AsSbSnZn (No. 9)
functional: HSEsol+SOC
computed bandgap: 0.21 eV

MgZn6Mn12O24 (P1)
functional: HSE06
computed bandgap: 2.20 eV

B2C8HgN8 (No. 164)
functional: SCAN
computed bandgap: 5.06 eV

Al5AsN2P2 (No. 119), at 6 GPa
functional: HSE06
computed bandgap: 1.79 eV

O7Y2Zr2 (No. 2)
functional: r2SCANh
computed bandgap: 4.77 eV

N2NbTc2 (No. 166)
functional: vdW-DF-cx
computed bandgap: 0.00 eV

BiO6RhTi (No. 149)
functional: HSE06
computed bandgap: 0.00 eV

F6Na2Tc (No. 164)
functional: HSE06
computed bandgap: 4.36 eV

Sc2Zn (No. 63)
functional: HSE06
computed bandgap: 0.00 eV

AgRhSi2 (No. 11)
functional: HSEsol
computed bandgap: 0.00 eV

BiNa3O4 (No. 13)
functional: HSE06
computed bandgap: 2.62 eV
experimental value: band gap = 2.61 eV (monoclinic, powder)

Nd2O12S3 (No. 15)
functional: HSE06
remark: 4f levels left out
computed bandgap: 7.31 eV

IrO12Y6 (No. 148)
functional: GW (G0W0 from r2SCAN)
computed bandgap: 2.15 eV

Al8CuTiW2 (No. 149)
functional: r2SCAN+rVV10
computed bandgap: 0.00 eV

La4Te3Zn (No. 65)
functional: HSE06
computed bandgap: 0.00 eV

Al2CuLa (No. 216)
functional: LDA
computed bandgap: 0.00 eV